{"compound": "SnHfZn₂O₆", "space_group": "R3, rhombohedral", "method": "MACE-MPA-0 (machine-learned potential)", "V/N [Å³ per atom]": 11.9}
{"compound": "CaMg2P2", "space_group": "P-3m1", "method": "GGA-PBE", "V/N [Å³ per atom]": 21.7}
{"compound": "gamma titanium aluminide", "system": "pressure: 10 GPa", "method": "vdW-DF-cx", "V/N [Å³ per atom]": 14.8}
{"compound": "GaB₂N₂P", "space_group": "P3m1, trigonal", "method": "MACE-MPA-0 (machine-learned potential)", "V/N [Å³ per atom]": 9.8}
{"compound": "Al (aluminum)", "system": "-0.5% uniaxial deformation along [110]", "method": "RPBE", "V/N [Å³ per atom]": 16.7, "experimental value": "unstrained Al (Fm-3m): volume = 16.41 Å³/atom (diffraction)"}
{"compound": "TiSrN₂", "space_group": "P4/nmm, tetragonal", "method": "r²SCAN", "V/N [Å³ per atom]": 14.5}
{"compound": "Ca₃SbCl₃", "space_group": "Pm3̄m, cubic", "method": "PET-MAD-S 1.6 (machine-learned potential)", "V/N [Å³ per atom]": 30.0}
{"compound": "cubic K3Bi", "space_group": "Fm-3m", "system": "at 0.5 GPa", "method": "GGA-PBEsol", "V/N [Å³ per atom]": 37.7, "experimental value": "K3Bi (P63/mmc) at ambient pressure: volume = 45.17 Å³/atom (diffraction)"}
{"compound": "HgNaI", "space_group": "Cmcm, orthorhombic", "method": "r2SCAN+rVV10", "V/N [Å³ per atom]": 30.7}
{"compound": "cubic boron arsenide", "method": "GGA-PBEsol", "V/N [Å³ per atom]": 13.6, "experimental value": "volume = 13.63 Å³/atom (diffraction)"}
{"compound": "YCuOSe", "space_group": "R-3m", "method": "r2SCAN+rVV10", "V/N [Å³ per atom]": 16.6}
{"compound": "LaLiP", "space_group": "P6₃/mmc, hexagonal", "method": "BEEF-vdW", "V/N [Å³ per atom]": 21.0}
{"compound": "MoP", "space_group": "P-6m2", "method": "SevenNet-l3i5 (machine-learned potential)", "V/N [Å³ per atom]": 14.6, "experimental value": "volume = 14.35 Å³/atom (diffraction)"}
{"compound": "(NO₂)BrF₆ (nitryl hexafluorobromate)", "space_group": "R3̄, rhombohedral", "method": "PBE+D3", "V/N [Å³ per atom]": 14.7}
{"compound": "AgCsCl₂", "space_group": "I4̄m2, tetragonal", "method": "HSE", "V/N [Å³ per atom]": 31.7, "experimental value": "AgCsCl2 (Cmcm): volume = 29.84 Å³/atom (diffraction)"}
{"compound": "CuAl", "space_group": "R-3m", "method": "GGA-PBEsol", "V/N [Å³ per atom]": 13.5, "experimental value": "CuAl (C2/m): volume = 14.03 Å³/atom (diffraction)"}